According to r2SCAN meta-GGA, rhombohedral V3Re3OsSi [R-3m, no. 166] has a magnetic moment per atom of 0.00 μB/atom. According to DFT (PBEsol), orthorhombic CaPtGe [Pnma, no. 62] (wavelength: 633, thickness: 10) has a C* of 12, a solar absorptance α_s (flat surface) of 43 %, a daylight transmittance at a film thickness of 10 nm of 41 %, a spectral width of the hyperbolic region of 0.00 eV and an absolute reflectance anisotropy between polarizations at 633 nm of 26 points. At the r2SCAN meta-GGA level, rhombohedral lithium monoboride (LiB) [R-3m, no. 166] shows a magnetic moment per atom of 0.00 μB/atom. According to PBE+D3(BJ), an atomically thin sheet of monoclinic AgP2VSe6 [C2, no. 5] (1 layer) has a cleavage energy of 0.37 J m-2. At the r2SCAN meta-GGA level, trigonal SrAlSiH [P3m1, no. 156] shows a crystal density of 3.12 g/cm3 and a cohesive energy of 3.62 eV/atom. At the DFT (PBEsol) level, NaCl-type strontium sulfide (+1% uniaxial strain along [001]) shows a ν (Hill average) of 0.229, a longitudinal sound speed in the polycrystalline material of 5.114 km/s, a v_t (polycrystal) of 3.032 km/s and a Debye temperature (elastic) of 334.2 K. At the r2SCAN meta-GGA level, orthorhombic BaCo5Sb3 [Cmcm, no. 63] shows a magnetic moment per atom of 0.76 μB/atom. According to r2SCAN meta-GGA, inverse spinel magnesium indium oxide [Imma, no. 74] has a CBM effective mass of 0.25 m_0. According to r2SCAN meta-GGA, rhombohedral KEuS2 [R-3m, no. 166] has an atomic volume of 27.4 Å^3/atom. When it is measured, the volume is 26.45 Å³/atom (302 K, diffraction). At the r2SCAN+rVV10 level, K2PtH4 [P42/mnm] shows a pressure coefficient of the mean refractive index of 21.53 10⁻³ per GPa, a maximum stress-optic coefficient of 7.1 per TPa, a largest longitudinal-mode acousto-optic figure of merit of 12.48 10⁻¹⁵ s³/kg and a highest value of the Brillouin figure n⁷p²/(ρv) of 113.8 10⁻⁹ m² s/kg. At the HSE06 hybrid DFT level, cubic cesium hexafluorogermanate (Cs2GeF6) [Fm-3m, no. 225] shows a magnetic moment per atom of 0.00 μB/atom. At the r2SCAN+rVV10 level, K2Se3 [Cmc21] shows a ΔE_f of -0.96 eV/atom. According to PBEsol+DMFT at 600 K, FeGaN2 [I-42d] (double counting: following, kelvin: 600) has a magnetic-ion character at the poorer band edge in DMFT, set to 0 if gapless or if a wide band determines the gap of 42 %. At the r2SCAN+rVV10 level, tetragonal Y2MgRuCl [P4/nmm, no. 129] (no spin) shows a crystal density of 4.93 g/cm3, a cohesive energy of 4.56 eV/atom and a density of states at the Fermi level of 0.499 per eV per atom. At the DFT (PBE) level, tetragonal KMnP [P4/nmm, no. 129] (remark: not the ground state) shows a lattice parameter a of 3.793 angstrom, a c lattice constant of 10.67 angstrom, a crystal density of 2.704 g/cm3, an average nearest-neighbour interatomic distance of 2.614 angstrom, a distance from manganese to the closest atom in its first coordination shell of 2.283 angstrom and a largest Mn–ligand distance in the first coordination shell of 2.283 angstrom. Experimentally, it has a = 4.235 Å (powder, 12 K, neutron diffraction). According to MACE-MPA-0 (machine-learned potential), Sn3Ge3P5N3 [P-6] (remark: doubtful: it relaxed to a cell whose proportions differ from the given one's by over 8%) has an atomic volume of 20.3 Å^3/atom.